HSE predicts that hexagonal Mg(OH)Cl (space group P63mc) has a calculated Eg of 5.9 eV. r2SCAN+U gives tetragonal NiCrAsO6 (space group P42nm) a minimum As–O interatomic distance of 1.82 Å, a minimum Cr–O interatomic distance of 1.87 Å and a minimum Ni–O interatomic distance of 1.94 Å. r²SCAN predicts that monoclinic Sr2Au2Al (space group C2/c) has an ε″ (interband, 3 eV) of 4.3 and an ε″ (interband, 5 eV) of 4.6. r2SCAN with HSE06 band edges gives In on the Mg site (InMg) in rock-salt MgO (at the defect's most favorable μ limit) (remark: further charges may be stable) an E_f(q = +1, EF = E_VBM) of -2.39 eV and an E_f(q = -1, EF = E_VBM) of 9.41 eV. r²SCAN predicts that rhombohedral CaRhF6 (space group R-3) has a maximum phonon wavenumber of 663 cm-1, a highest Γ-point LO phonon wavenumber of 663 cm-1, a mean phonon frequency of 275 cm-1, an equivalent Debye temperature for the first phonon frequency moment of 528 K, a largest phonon band gap of 92 cm-1 and a zero-point energy of 51.2 meV/atom. HSE predicts that tetragonal ZnSnP2(101) on top of tetragonal MgSiAs2(101), fit 2 (remark: not checked against measurements) has a ΔEv (ZnSnP2 relative to MgSiAs2) of 0.15 eV and a ΔEc (ZnSnP2 relative to MgSiAs2) of 0.12 eV. r²SCAN predicts that cubic WMoCr2 (space group Fm-3m) has an ε1 at 633 nm of 7.1 and an imaginary part of the relative permittivity at 633 nm of 33. PET-OMat-S (machine-learned potential) gives tetragonal Cs2PtHgBr6 (space group I4/mmm) a Hill-averaged shear modulus GH of 3.06 GPa, a polycrystalline Young's modulus (Hill) of 8.40 GPa, an elastic stiffness coefficient c11 of 13.40 GPa, an elastic stiffness coefficient c12 of 12.51 GPa, an elastic stiffness coefficient c13 of 3.88 GPa and an elastic stiffness coefficient c33 of 33.75 GPa. r2SCAN+U gives the (010) monoclinic Ca2CoIrO6 surface (space group P21/c) (outermost layer O, subsurface O, pattern: 1 of 2 that end so, from the bulk band edges) a VBM depth below vacuum of 6.2 eV. r2SCAN+rVV10 predicts that Cs3LaBi2Te6 (space group C2/m) has an electric field gradient Vzz at La of 3.55 ×10²¹ V/m², a quadrupole asymmetry parameter for lanthanum of 0.11, an absolute value of eQV_zz/h at the lanthanum nucleus of 17.7 MHz, a La NQR frequency ν_NQR (highest line) of 3.79 MHz, an electric field gradient Vzz at Bi of -3.56 ×10²¹ V/m² and a quadrupole asymmetry parameter for bismuth of 0.04. r²SCAN gives tetragonal HoVO4 (space group I41/a) a C16 of 29.4 GPa. r2SCAN+rVV10 predicts that monoclinic TiSnSe4 (space group C2/m) has an unscreened free-carrier plasma energy ħω_p of 1.93 eV, a smallest principal Drude plasma energy ħω_p of 1.53 eV, a position of the lowest plasmon resonance of 18.25 eV, a fraction of incident sunlight absorbed by an opaque specimen of 65 %, a fraction of daylight transmitted by a 10-nm-thick film of 51 % and a width of the hyperbolic frequency range of 0.00 eV. evGW0@r2SCAN predicts that trigonal AgAlSe2 (space group P3m1) (+1.5% strain along the [1-100] axis, no transverse cell relaxation) has a calculated minimum direct band gap of 2.169 eV. In experiments on unstrained AgAlSe2 (I-42d), the band gap is 2.55 eV. r²SCAN predicts that RbZn(HSeO3)2Br (space group P2/c) (at 300 K) has a lattice thermal conductivity of 1.2 W/mK, a kL (no isotope scattering) of 1.2 W/mK, a lattice thermal conductivity at a crystallite size of 100 nm of 1.0 W/mK, a lattice thermal diffusivity αL of 0.66 mm²/s and a CV of 1.81 MJ/(m³ K). r²SCAN gives tetragonal SrGaP (space group P4/nmm) (with the lattice vectors of SrSnP) a lowest q = 0 optical phonon frequency ν_opt (minus sign if imaginary) of -62.61 cm-1. PET-OMat-S (machine-learned potential) predicts that Zr3Pd2Si4 (space group C2/m) has a formation enthalpy of -0.8 eV atom⁻¹.